Simulation summary

When CsCl-type CuSc is calculated with DFT (LDA), the V/N is 16 A^3/atom. In experiments on CuSc (Pm-3m), the volume is 17.26 Å³/atom (diffraction).

When Ca2Pd (Pnma) is calculated with DFT (r2SCAN), the V/N is 27 A^3/atom.